HSE06 hybrid DFT predicts that Mg2B24C (space group P-4n2) has a calculated least direct gap of 3.39 eV and a calculated band gap with spin-orbit coupling of 3.39 eV. r²SCANh gives melilite-type Er₂Be₂GeO₇ (remark: 4f levels left out) a calculated least direct gap of 6.18 eV and a calculated band gap with spin-orbit coupling of 6.15 eV. r²SCAN+rVV10 predicts that KNaCeSe3 (space group P21/m) has a calculated least direct gap of 0.94 eV. HSE06 hybrid DFT gives Mn1 O6 Ra2 Zr1 (space group Fm3̄m) a calculated least direct gap of 3.18 eV and a calculated band gap with spin-orbit coupling of 3.03 eV. r²SCAN+U+rVV10 predicts that Br6 Ca1 Mn1 Rb2 (space group R3̄) has a calculated least direct gap of 4.50 eV. r²SCAN+U+rVV10 predicts that Br3 Fe1 Li1 (space group Ama2) has a calculated least direct gap of 3.22 eV. HSE06 hybrid DFT gives double perovskite Ca₂MgTeO₆ a calculated least direct gap of 5.34 eV, a calculated band gap with spin-orbit coupling of 5.19 eV and a calculated least direct gap with spin-orbit coupling of 5.34 eV. r²SCAN+U predicts that O4 Pb1 V1 (space group Pnnm) has a calculated least direct gap of 1.62 eV. HSE06 hybrid DFT predicts that Cs3 O6 Pa1 Sr2 (space group C2/m) has a calculated least direct gap of 4.27 eV, a calculated band gap with spin-orbit coupling of 3.97 eV and a calculated least direct gap with spin-orbit coupling of 3.99 eV. HSE06 hybrid DFT gives As2 Cd1 K2 Rb2 (space group R3̄m) a calculated least direct gap of 1.37 eV and a calculated band gap with spin-orbit coupling of 1.19 eV. In the lab, MgCr2O4 (Fd-3m) shows a band gap of 3.47 eV (nanostructure, UV-vis absorbance). r²SCAN+D3 predicts that MgCr2O4 (space group Fd-3m) has a calculated least direct gap of 2.80 eV. HSE06 hybrid DFT gives U2PuO6 (space group Immm) a calculated least direct gap of 1.01 eV. HSE06 hybrid DFT predicts that F6 Ir1 Na3 (space group P2₁/c) has a calculated least direct gap of 4.79 eV, a calculated band gap with spin-orbit coupling of 4.49 eV and a calculated least direct gap with spin-orbit coupling of 4.49 eV. HSE06 hybrid DFT gives Mg2Cr3TiS8 (space group R-3m) a calculated least direct gap of 1.61 eV. In the lab, NaNbO3 (Pbcm) shows a smallest direct gap of 4.45 eV (295 K, spectroscopic ellipsometry). r²SCAN+rVV10 predicts that antiferroelectric orthorhombic NaNbO₃ (space group Pbcm) has a calculated least direct gap of 2.92 eV. HSE06 hybrid DFT predicts that ordered LiInTe₁.₅Se₀.₅ (space group C2) has a calculated least direct gap of 2.25 eV, a calculated band gap with spin-orbit coupling of 2.04 eV and a calculated least direct gap with spin-orbit coupling of 2.04 eV.